* InI$_3$O$_9$ (space group R-3, #148): r²SCAN+rVV10 volume 14.8 Å³ per atom [measured: volume = 14.97 Å³/atom (293 K, diffraction)]
* SnIn$_3$O$_6$ (space group R-3, #148): DFT (r2SCAN) volume 13.5 Å³ per atom
* Sc2O3 (space group Pbca): DFT (PBEsol) volume 11.3 Å³ per atom [measured: Sc2O3 (Ia-3): volume = 11.89 Å³/atom (296 K, diffraction)]
* SrNaSb (space group P6$_3$/mmc, #194), -0.5% axial strain in the [1-100] direction: DFT (LDA) volume 29.9 Å³ per atom
* AuCuTi (space group P6/mmm, #191), (1,1) superlattice: EAM (force field) volume 16.2 Å³ per atom
* LiAgSrSi$_2$ (space group I-4m2, #119): DFT (r2SCAN) volume 20.1 Å³ per atom
* AlGa$_6$Mg (space group P4/mmm, #123): r²SCAN+rVV10 volume 17.2 Å³ per atom
* Ga$_2$ZnLi$_4$ (space group R3m, #160): DFT (r2SCAN) volume 14.6 Å³ per atom
* AlCdSiN$_3$ (space group P2$_1$, #4), (100) plane strained biaxially by -1.5%: DFT (r2SCAN) volume 11.1 Å³ per atom
* InNi$_2$Nb (space group P4/mmm, #123): OFR2 volume 14.8 Å³ per atom
* Al$_5$AuTi$_6$ (space group P2/m, #10): DFT (r2SCAN) volume 16.2 Å³ per atom
* Ga$_4$N$_3$As (space group P3m1, #156): PET-OMAD-S (machine-learned potential) volume 13.7 Å³ per atom